Computed values

C6H12AgN2O8 [P-1], biaxially strained by +2.4% in the (001) plane
functional: r²SCAN+D3(BJ)
volume per atom: 9.2 Å³/atom

ordered Cd$_{0.5}$Zn$_{0.5}$Ag [C2/m, No. 12]
functional: PBEsol
volume per atom: 16.7 Å³/atom

TaMnCoAl [F$\bar{4}$3m, No. 216]
functional: PBEsol
volume per atom: 12.7 Å³/atom

ScMn$_{6}$Ge$_{6}$ [Immm, No. 71]
functional: r2SCAN
volume per atom: 14.1 Å³/atom
experiment: ScMn6Ge6 (P6/mmm): volume 14.33 Å³/atom (diffraction)